Measured properties

- CeO2 (fluorite, Fm-3m, Z = 4, 273 K, regression of lattice parameter data, value at 0 C): unit-cell volume (lab-measured) 158.3 Å³
- Eu3B2Pt7 (R-3m, hexagonal axes, Z = 3, 293 K, diffraction): unit-cell volume (lab-measured) 610.3 Å³
- TbCu2Si2 (I4/mmm, Z = 2, 293 K, neutron powder diffraction): unit-cell volume (lab-measured) 157.9 Å³
- C2H2ON2 (P21/m, 42 atoms per cell, 293 K, diffraction): unit-cell volume (lab-measured) 452.6 Å³
- CrMnAs (Cu2Sb type, P4/nmm, 6 atoms per cell): unit-cell volume (lab-measured) 94.54 Å³
- Ba3Zn3TeP2O14 (P321, Z = 1, 293 K, diffraction): unit-cell volume (lab-measured) 328.5 Å³
- RbCaF3 (cubic perovskite, Pm-3m, Z = 1): unit-cell volume (lab-measured) 88.42 Å³
- PdS2 (Pbca, Z = 4, powder): unit-cell volume (lab-measured) 227.8 Å³
- Co2FeSi (Heusler, Fm-3m, 16 atoms per cell): unit-cell volume (lab-measured) 179.4 Å³
- Cs2MnSe2 (Ibam, 20 atoms per cell, diffraction): unit-cell volume (lab-measured) 726.5 Å³
- CsMnF3 (6H, P63/mmc, 30 atoms per cell, X-ray diffraction): unit-cell volume (lab-measured) 503.3 Å³
- CaTl (CsCl type, Pm-3m, Z = 1): unit-cell volume (lab-measured) 56.93 Å³
- LaTaO4 (P21/c, Z = 4, diffraction): unit-cell volume (lab-measured) 327.1 Å³
- Ag (fcc, Fm-3m, 4 atoms per cell, 293 K): unit-cell volume (lab-measured) 68.37 Å³
- ICN (hexagonal, R3m, hexagonal axes, 9 atoms per cell): unit-cell volume (lab-measured) 246.1 Å³
- GaGeTe (rhombohedral, R-3m, hexagonal axes, 18 atoms per cell): unit-cell volume (lab-measured) 492.2 Å³
- CoN (zincblende, F-43m, Z = 4): unit-cell volume (lab-measured) 79.34 Å³
- SiC (15R, R3m, hexagonal axes, Z = 15): unit-cell volume (lab-measured) 308.3 Å³
- C4H7O2N (P21, Z = 2, 295 K, diffraction): unit-cell volume (lab-measured) 243.9 Å³
- Yb4Ge6Rh7 (Im-3m, 34 atoms per cell, diffraction): unit-cell volume (lab-measured) 562.1 Å³
- GeO2 (P42/mnm, Z = 2, powder): unit-cell volume (lab-measured) 55.57 Å³
- Na24Si136 (clathrate-II, Fd-3m, 160 atoms per cell, 300 K, synchrotron powder XRD): unit-cell volume (lab-measured) 3184 Å³
- MnCO3 (R-3c, hexagonal axes, 30 atoms per cell, diffraction): unit-cell volume (lab-measured) 309.6 Å³
- Sr2TaN3 (C2/c, 48 atoms per cell, diffraction): unit-cell volume (lab-measured) 848.7 Å³
- CsTiAsO5 (Pna21, 64 atoms per cell, 297 K, diffraction): unit-cell volume (lab-measured) 989.8 Å³
- Cs2NaSbCl6 (cubic, Fm-3m, 40 atoms per cell, powder X-ray diffraction): unit-cell volume (lab-measured) 1249 Å³
- LiFe6Ge5 (R-3m, hexagonal axes, 72 atoms per cell, diffraction): unit-cell volume (lab-measured) 963.1 Å³
- GaMo4S8 (F-43m, Z = 4, single crystal, X-ray diffraction): unit-cell volume (lab-measured) 921.2 Å³
- NH4I (tetragonal (B25), P4/nmm, 12 atoms per cell, low-temperature phase, below -42.5 °C): unit-cell volume (lab-measured) 166.9 Å³
- C10H12N2O3 (P1, Z = 1, 298 K, diffraction): unit-cell volume (lab-measured) 282.6 Å³
- N2H10CoC6O8 (C2/c, 108 atoms per cell, 100 K, diffraction): unit-cell volume (lab-measured) 1027 Å³
- La2NCl3 (Ibam, 24 atoms per cell): unit-cell volume (lab-measured) 589 Å³